Calculated properties

1. HfGeN2 (space group P-6m2): r²SCAN lowest optical phonon at the zone centre (negative if imaginary) -304.2 cm⁻¹
2. potassium lanthanum sulfide (space group R-3m): GGA-PBEsol volume 28 Å³/atom; vs experimental value: volume = 28.79 Å³/atom (300 K, diffraction)
3. WGeSi (space group Fdd2): SCAN (remark: doubtful: it includes the strain energy of another functional's geometry) formation energy 0.1 eV/atom
4. NbI2Cl3 (space group Pmmn): r2SCAN+rVV10, at 0 K, by one route spontaneous polarisation 0.0 μC/cm²
5. Ba2CrF6 (space group P-1): r2SCAN+U largest atomic moment 3.13 μB, magnetisation 0.00 T, lead of parallel spins over the best other order -1 meV per magnetic atom
6. CNOF5 (space group P1): BSE on r2SCAN linear dichroism of the N K edge 24.217 Mb, depth of the N K edge's first peak under the conduction band by the Bethe-Salpeter equation 10 eV
7. rock-salt YS (space group Fm-3m), at 0.5 GPa: GGA-PBEsol (remark: without LO-TO splitting) highest zone-center phonon frequency 303 cm-1
8. AgInTeS (space group I2_12_12_1): r2SCAN+rVV10 density 5.59 g/cm³, energy above competing phases 44 meV/atom, cohesive energy 3.26 eV/atom